{"formula": "Li2Ca2Ta3O10 (I4/mmm, 34 atoms per cell, diffraction)", "source": "measured", "unit cell volume": "402.9 Å³, or 11.85 Å³ per atom"}